Calculated properties

MgSi10C10 (P3m1), temperature: 300 by Boltzmann equation in the hybrid HSE06 → average lattice thermal conductivity at room temperature from the Boltzmann transport equation (HSE06) 115.75 W/(m K), phonon thermal conductivity κph in the direction where it is lowest, from the Boltzmann equation with HSE06 at room temperature 49.34 W/(m K), κL,max/κL,min at room temperature (HSE06, BTE) 3.02, average phonon linewidth-to-frequency ratio at room temperature from the Boltzmann transport equation with HSE06 0.21 %, fractional contribution of the wave-like channel to κph at room temperature (BTE, HSE06 force constants) 0.22 %
Cu2InGaSe4 (I-42m), temperature: 300 by Boltzmann equation in the hybrid HSE06 → average lattice thermal conductivity at room temperature from the Boltzmann transport equation (HSE06) 6.33 W/(m K), phonon thermal conductivity κph in the direction where it is lowest, from the Boltzmann equation with HSE06 at room temperature 5.46 W/(m K), κL,max/κL,min at room temperature (HSE06, BTE) 1.24, average phonon linewidth-to-frequency ratio at room temperature from the Boltzmann transport equation with HSE06 2.68 %, fractional contribution of the wave-like channel to κph at room temperature (BTE, HSE06 force constants) 2.02 %
VO2 (I4/m), temperature: 300 by Boltzmann equation in the hybrid HSE06 (remark: without scattering by spins) → average lattice thermal conductivity at room temperature from the Boltzmann transport equation (HSE06) 11.99 W/(m K), κL along the lowest-κL direction (HSE06, 300 K) 8.72 W/(m K), κL,max/κL,min (HSE06, 300 K) 2.1 [experiment: VO2 (P21/c): thermal conductivity = 3.5 W/(m K) (polycrystal, 99% dense, 295 K, laser flash)]
alpha-Si3N4 (P31c), temperature: 300 by Boltzmann equation in the hybrid HSE06 → average lattice thermal conductivity at room temperature from the Boltzmann transport equation (HSE06) 145.37 W/(m K), phonon thermal conductivity κph in the direction where it is lowest, from the Boltzmann equation with HSE06 at room temperature 129.93 W/(m K), κL,max/κL,min at room temperature (HSE06, BTE) 1.36, average phonon linewidth-to-frequency ratio at room temperature from the Boltzmann transport equation with HSE06 0.18 %, fractional contribution of the wave-like channel to κph at room temperature (BTE, HSE06 force constants) 0.36 % [experiment: thermal conductivity = 59 W/(m K) (300 K)]